DFT results

crystal	space group	case	measured	theory	volume [Å³ per atom]
rhombohedral F<sub>6</sub>IrSr	R-3, no. 148	-	-	r2SCAN meta-GGA	16.0
monoclinic Ca<sub>6</sub>S<sub>5</sub>Se	C2/m, no. 12	-	-	PET-OMAD-S (machine-learned potential)	22.8
orthorhombic Hf<sub>2</sub>N<sub>4</sub>NbTi	Pmm2, no. 25	-	-	GGA-PBEsol	10.7
tetragonal GaMnNiRu	I-4m2, no. 119	-	-	HSE06 hybrid DFT	13.1
Am4O3Br4	Pmm2	-	-	r2SCAN+rVV10	22.3
hexagonal zinc sulphide	P6<sub>3</sub>mc, no. 186	10 GPa	ZnS (10-layer polytype, P63mc) at ambient pressure: volume 19.76 Å³/atom (diffraction)	MACE-MPA-0 (machine-learned potential)	18.2
tetragonal CuTiZr	I4mm, no. 107	-	-	MS-B86bl	17.3
trigonal zinc tantalate	P-3, no. 147	-	ZnTa2O6 (Pbcn): volume 11.32 Å³/atom (diffraction)	HSE06 hybrid DFT	11.7
tetragonal Ge<sub>3</sub>La<sub>2</sub>Ni<sub>4</sub>Zn	P-4m2, no. 115	-	-	r2SCAN meta-GGA	17.1
Bi5Sb3O16	P-1	-	-	HSE06 hybrid DFT	13.5
trigonal NbS<sub>3</sub>Se<sub>3</sub>Sn<sub>2</sub>	P3m1, no. 156	2 GPa	-	DFT-LDA	20.8
tetragonal EuSn<sub>2</sub>Zn<sub>2</sub>	P4/nmm, no. 129	-	-	r2SCAN meta-GGA	23.7
tetragonal N<sub>3</sub>Ti<sub>4</sub>	I4/mmm, no. 139	5 GPa	-	SevenNet-0 (machine-learned potential)	10.7
rhombohedral CdHg<sub>2</sub>Se<sub>5</sub>Zn<sub>2</sub>	R3m, no. 160	-	-	r2SCAN+rVV10	26.1
ScRu2Ge2	I4/mmm	-	-	r2SCAN meta-GGA	16.8
cubic platinum	Fm-3m, no. 225	-	volume 15.08 Å³/atom (diffraction)	PET-MAD-S 1.6 (machine-learned potential)	15.4
trigonal Ni<sub>2</sub>SbTe	P-3m1, no. 164	-	-	r2SCAN meta-GGA	17.7
orthorhombic CeNi	Cmcm, no. 63	-	-	HSEsol+SOC	19.2
hexagonal tungsten tetraboride	P6<sub>3</sub>/mmc, no. 194	-	-	HSEsol	8.1
rhombohedral CrSbSe<sub>2</sub>	R-3m, no. 166	-	-	r2SCAN meta-GGA	23.9
trigonal Cd<sub>2</sub>Cs<sub>3</sub>F<sub>9</sub>Hg	P-3m1, no. 164	-	-	r2SCAN meta-GGA	18.4
tetragonal In<sub>2</sub>RhSc<sub>3</sub>	P4/mmm, no. 123	-	-	MACE-MPA-0 (machine-learned potential)	20.7
orthorhombic Al<sub>2</sub>Cu<sub>3</sub>Ni	Cmmm, no. 65	-	-	r2SCAN+rVV10	12.0
B3 magnesium sulfide	-	-	MgS (Fm-3m): volume 17.61 Å³/atom (diffraction)	r2SCANh	22.6